First-principles data

CuTh2(PO4)3 in C2/c, No. 15
functional: r2SCAN
formation energy per atom: -2.92 eV atom⁻¹

Pt2PdSi in Imma, No. 74
functional: r2SCAN
formation energy per atom: -0.55 eV atom⁻¹

Ba3HfTi2O9 in P-3m1, No. 164
functional: WC
remark: doubtful: it includes the strain energy of another functional's geometry
formation energy per atom: -3.26 eV atom⁻¹

Rh2IrPt6B in R3m
functional: r2SCAN
formation energy per atom: -0.08 eV atom⁻¹

BiOF in P1
functional: HSE06
formation energy per atom: -1.64 eV atom⁻¹

SnSiO4 in I-4, No. 82
functional: PBEsol
formation energy per atom: -2.10 eV atom⁻¹

Rb2CeBr6 in C2/c, no spin
functional: r2SCAN+rVV10
formation energy per atom: -1.91 eV atom⁻¹

Ba3Al2Ge3 in Cmcm, No. 63
functional: r2SCAN
formation energy per atom: -0.56 eV atom⁻¹

ZnIn2SnN4 in Pmn21
functional: r2SCAN
formation energy per atom: -0.09 eV atom⁻¹

CsLiHg2S3 in R3m, No. 160
functional: r2SCAN+rVV10
formation energy per atom: -0.76 eV atom⁻¹

NaTl3Se4 in P4/mcc, No. 124
functional: r2SCAN
formation energy per atom: -0.52 eV atom⁻¹

Cs2KSc3Hf2S10 in Cm, No. 8
functional: r2SCAN+rVV10
formation energy per atom: -2.02 eV atom⁻¹

Th2CO in R-3m, No. 166
functional: r2SCAN
formation energy per atom: -1.78 eV atom⁻¹

NbVCo2Sb2 in I-42d, No. 122
functional: PBE
formation energy per atom: -0.23 eV atom⁻¹

VReO6 in Cm
functional: r2SCAN+rVV10
formation energy per atom: -1.97 eV atom⁻¹

Ni2Hf3Ta2O13 in Pmm2, No. 25
functional: PBE
formation energy per atom: -2.63 eV atom⁻¹

Hg2MnI6 in P4_2/nmc, No. 137
functional: r2SCAN+U+rVV10
formation energy per atom: -0.48 eV atom⁻¹

NaCl-type erbium monosulfide
functional: r2SCAN
formation energy per atom: -2.22 eV atom⁻¹

NbVB in P3m1
functional: PET-OMAD-S (machine-learned potential)
formation energy per atom: -0.22 eV atom⁻¹

K3PtGe4 in Pmmn, No. 59
functional: r2SCAN+rVV10
formation energy per atom: -0.30 eV atom⁻¹

γ-TiCu in P4/nmm
functional: LDA
formation energy per atom: -0.15 eV atom⁻¹
experiment: formation enthalpy -19.2 kJ/mol, or -0.0995 eV/atom (powder, high-temperature calorimetry)

ThRu2Ge2 in I4/mmm, No. 139
functional: r2SCAN
formation energy per atom: -0.74 eV atom⁻¹

Cr5F12 in C222, No. 21
functional: r2SCAN+U
formation energy per atom: -2.78 eV atom⁻¹

platinum diselenide, two-dimensional crystal
functional: LDA
formation energy per atom: -0.33 eV atom⁻¹